DFT results

compound; symmetry; method; E_f [eV atom⁻¹]; lab value
LiBeAlF6; P1; r2SCAN; -3.51; -
strontium pyrotantalate (Sr2Ta2O7); Cmc2_1; r2SCAN+rVV10; -3.38; -
LiO3Br; R3m; PBE; -0.44; LiO3Br (phase not stated): formation enthalpy = -356.4 kJ/mol (single crystal, 298 K)
CaAl2Ge2; P-3m1; r2SCAN; -0.48; -
KF; F-43m; PBE; -2.63; KF (Fm-3m): formation enthalpy = -567 kJ/mol (298.15 K, National Bureau of Standards evaluated thermochemical data)
TaCrCo2As2; I-42d; PBE; -0.24; -
TiNb2; C2/m; r2SCAN; 0.03; -
B2 ScPt; -; PBE; -1.22; formation enthalpy = -209.6 kJ/mol
barium iodate (Ba(IO3)2); C2/c; r2SCAN; -1.14; formation enthalpy = -1027 kJ/mol, or -1.183 eV/atom (compiled standard thermochemical table)
LiLuTl6; Fm-3m; r2SCAN; -0.12; -
TlRa2AgTe4; I-42m; r2SCAN; -1.03; -
BaSO4; Cmcm; PBEsol; -2.36; BaSO4 (Pnma): formation enthalpy = -1473.2 kJ/mol (298 K)
ordered Ta0.75Nb0.25C; Pm-3m; PET-MAD-S 1.6 (machine-learned potential); -0.72; -
SnAl2C2; P-3m1; LAK; 0.44; -
cesium tribromide (CsBr3); Pnma; r2SCAN+rVV10; -1.10; formation enthalpy = -432.6 kJ/mol, or -1.121 eV/atom (298.15 K, National Bureau of Standards evaluation of measurements)
Cs2RuI6; I4/mmm; r2SCAN+rVV10; -0.89; -
Rh2TiGa; Fm-3m; r2SCAN; -0.92; -
Heusler Ru2NbAl; -; r2SCAN; -0.75; -
MnAlSi; Fdd2; r2SCAN; -0.26; -
Th2OsSi3; P6/mmm; r2SCAN; -0.80; -
LaMn2BiO; Cmcm; r2SCAN+rVV10; -1.46; -
Li2Cu2HfSe4; P222; PBE; -0.84; -
Ba3Nb6Si4O26; P31m; r2SCAN; -3.11; -
CaThSe3; R-3; rev-vdW-DF2; -1.80; -